Q: What does r²SCAN give for cubic KAlO₂?
A: The crystal density is 2.56 g/cc, the formation energy ΔEcp relative to the most competing phases is 80 meV/atom and the cohesion energy is 5.26 eV atom⁻¹.

Task: estimate the r²SCAN result for ScZrCo₂ [No. 225].
Answer: elastic modulus c11 228 GPa, elastic modulus c12 69.6 GPa and elastic modulus c44 68.8 GPa

Task: estimate the r²SCAN result for Sc6GeSi2S3 [C2/m].
Answer: 3d-projected local density of states at the Fermi level per eV per scandium atom 0.29, 4s-projected local density of states at the Fermi level per eV per germanium atom 0.001, 4p-projected local density of states at the Fermi level per eV per germanium atom 0.29, 3p-projected local density of states at the Fermi level per eV per silicon atom 0.28 and 3p-projected local density of states at the Fermi level per eV per sulfur atom 0.045

Task: estimate the DSH result for Li₇TaO₆ [No. 146].
Answer: strong-absorption edge at α = 10 × 10⁴ cm⁻¹ 8.033 eV, reflectance R at λ = 589 nm 6.828 %, optical constant n at 589 nm 1.708, absorption index k at 589 nm 0.000, optical constant n at 193 nm 1.944 and absorption index k at 193 nm 0.000

Q: What does HSE06 give for Pb₃VCl₈ [No. 21]?
A: The maximum magnitude of the atomic-sphere moment μ(V) is 2.52 μ_B.

Q: What does PBEsol give for InMnVF₆ [No. 149]?
A: The elastic tensor component C44 is 10.42 GPa, the maximum site-projected spin moment is 4.322 μ_B, the VRH Poisson's ratio is 0.355, the vL (polycrystal) is 3.632 km/s, the isotropic aggregate VS is 1.721 km/s and the elastic Debye temperature θD is 226.6 K.

As measured, Mg4Nb2O9 (P-3c1) has a formation enthalpy of -4424 kJ/mol (powder, DSC heat of reaction of MgO with Nb2O5).
Q: What does r²SCAN give for corundum-type Mg₄Nb₂O₉?
A: The E_form is -3.0 eV atom⁻¹.

Q: What does HSE06 give for fluorine at the oxygen position in LiGaW₂O₈ [No. 13] (Wyckoff position 4g (0.37, 0.38, 0.43))?
A: The trap level Et − Ev (1+/0) is 3.89 eV, the trap depth Ec − Et (1+/0) is 0.79 eV, the trap level Et − Ev (0/1-) is 4.13 eV and the trap depth Ec − Et (0/1-) is 0.55 eV.

Q: What does mBEEF give for ScInGa₂N₄ [No. 156]?
A: The atomic volume is 13 Å^3/atom.

Task: estimate the r2SCAN+rVV10 result for BaMnC [No. 129].
Answer: compression modulus 58 GPa

Task: estimate the r²SCAN result for Ti₆FeP₂ [No. 189].
Answer: Ti 3d orbital occupancy per atom 3.0, centre of gravity of the occupied Ti 3d states with respect to the Fermi energy -1.65 eV, Fe 3d orbital occupancy per atom 6.9, centre of gravity of the occupied Fe 3d states with respect to the Fermi energy -2.00 eV, P 3p orbital occupancy per atom 3.9 and centre of gravity of the occupied P 3p states with respect to the Fermi energy -4.18 eV

Q: What does r²SCAN give for V₅NiPt₄ [No. 123]?
A: The Ni-projected spin moment magnitude from a calculation with spin-orbit coupling is 0.38 μ_B and the total ms (with SOC) is 0.47 μB per formula unit.

Task: estimate the r²SCAN result for ScTaRu [Cmcm].
Answer: absorptive part of the interband relative permittivity at 0.5 eV 34, absorptive part of the interband relative permittivity at 0.75 eV 31, absorptive part of the interband relative permittivity at 1 eV 24, absorptive part of the interband relative permittivity at 1.25 eV 25, absorptive part of the interband relative permittivity at 1.5 eV 26 and absorptive part of the interband relative permittivity at 2 eV 32

Q: What does r²SCAN give for Hf₂RuAu [No. 123]?
A: The unscreened Drude ħω_p is 5.03 eV, the minimum Drude plasma frequency over polarization directions is 4.71 eV, the lowest bulk plasmon energy is 12.55 eV, the −ε1/ε2 at 633 nm is 0.19, the solar-weighted absorptance of an optically thick sample is 43 % and the luminous transmittance of a 10 nm thick film is 35 %.

Task: estimate the r2SCAN with HSE06 band edges result for a strontium-on-titanium antisite defect in SrTiO₃ [No. 99] (under the most favorable growth conditions for the defect) (remark: further charges may be stable; By its imaginary polar vibration the perfect crystal would distort at 0 K, and these numbers are for the undistorted form).
Answer: ΔHf (EF = E_VBM + Eg/2) 3.35 eV

Q: What does r²SCAN give for La₂CoPtGe₄ [No. 38]?
A: The nearest-neighbour bond length d(Co–Ge) is 2.34 Å, the nearest-neighbour bond length d(Pt–Ge) is 2.46 Å and the nearest-neighbour bond length d(La–Ge) is 3.18 Å.

Task: estimate the r2SCAN+rVV10 with HSE06 band edges result for a silver-on-mercury antisite defect in wurtzite-stannite Ag₂HgSnSe₄ (under the most favorable growth conditions for the defect).
Answer: ΔEf(q = 0) with the Fermi energy at the VBM 0.52 eV and ΔEf(q = -1) with the Fermi energy at the VBM 0.58 eV

Task: estimate the r²SCAN result for BaSc₄Zn₅ [No. 123].
Answer: compression modulus 64 GPa

Task: estimate the r2SCAN+rVV10 result for LuOCl [No. 166].
Answer: monolayer thickness between outermost atomic centers 6.23 Å, layer strain upon isolation from the bulk 0.0 %, interlayer distance in the bulk crystal 9.24 Å and shortest interlayer contact distance d_min 3.69 Å

Task: estimate the HSE06 result for GeSn₃Te₃Se [No. 38] (remark: doubtful: the gap is so narrow that the bands may be inverted).
Answer: me* 0.11 m₀

Q: What does r2SCAN with spin–orbit coupling give for conduction-band electrons in MoN₂ [No. 187] (remark: The undoped crystal's own electrons and holes change the coefficient by 10 μV/K or more up to 10¹⁸ per cm³ at 900 K, and the second set's often at heavier doping and lower temperature too. Those values hang on the gap, and on giving electrons and holes the same relaxation time. r2SCAN usually makes a gap too narrow. HSE06 gives these bands a gap of 1.17 eV)?
A: The peak relaxation-time-normalized power factor at room temperature is 24 ×10¹⁰ W/(m K² s), the peak relaxation-time-normalized power factor at 600 K is 76 ×10¹⁰ W/(m K² s) and the peak relaxation-time-normalized power factor at 900 K is 120 ×10¹⁰ W/(m K² s).

Q: What does r²SCAN give for YSc₂Ga₄ [No. 71]?
A: The Ga 4p orbital occupancy per atom is 2.5 and the centre of gravity of the occupied Ga 4p states with respect to the Fermi energy is -2.49 eV.

Q: What does the study of a defect (r2SCAN+rVV10, along one configuration coordinate) give for antimony at the tellurium position in ordered CdTe₀.₅Se₀.₅ [No. 115]?
A: The FWHM of the defect emission band at room temperature is 0.28 eV and the defect Huang-Rhys factor S is 16.1.

Q: What does r²SCAN give for 1T-PdSe2 [P-3m1] (-1% uniaxial strain along [0001])?
A: The frequency of the lowest Γ-point optical mode (negative values denote imaginary frequencies) is 132.3 cm-1.

Experimentally, FeSi (P213) has a Debye temperature of 515 K (calorimetric).
Q: What does r2SCAN+D3 give for ε-FeSi [No. 198]?
A: The longitudinal acoustic velocity (vL) is 8.58 km/s, the transverse sound velocity is 5.15 km/s and the Debye temperature is 773 K.

Q: What does r²SCAN give for KNd₂CuS₄ [No. 63]?
A: The magnitude of e²qQ/h at the Cu site is 10.6 MHz and the highest zero-field quadrupole resonance frequency of the Cu nuclei is 5.95 MHz.

Task: estimate the r2SCAN+U result for CuCrSbO₆ [No. 102].
Answer: root-mean-square displacement of oxygen along the c axis at 298 K 0.064 Å and rms vibrational amplitude of oxygen in a direction perpendicular to c at 298 K 0.077 Å

Q: What does HSE06 give for CdBe₃S₃Se [No. 25] (uniaxially strained by +1.5% along [100])?
A: The first-shell Cd bond distance (max.) is 2.505 Å and the ⟨ε⊥⟩ is -0.335 %.

Task: estimate the SevenNet-0 (machine-learned potential) result for NiPt [Pm-3m].
Answer: atomic volume 13 Å^3/atom

Q: What does r²SCAN give for CuGa2Al6 [Immm]?
A: The optical reflectivity R at 450 nm is 77 %, the optical reflectivity R at 550 nm is 69 %, the optical reflectivity R at 633 nm is 58 % and the optical reflectivity R at 650 nm is 56 %.

Task: estimate the Ziman's formula (on r2SCAN's electron-phonon coupling, with PBEsol's spin-orbit correction) result for KBaCu₂Sb₂ [No. 164] (spin-orbit: if heavy).
Answer: relative increase in electron-phonon resistivity with temperature at room temperature in r²SCAN (spin-orbit correction included, if any) 0.354 % per K

Task: estimate the r2SCAN+rVV10 result for Sb(0001) on top of pseudobrookite-structured Ta₃N₅(110) (remark: this method failed its lab check).
Answer: ideal work of separation (W_sep) 0.46 J/m², metal–substrate work of adhesion Wa (not exceeding 2σ_metal) 0.46 J/m² and contact angle (CA) 58 °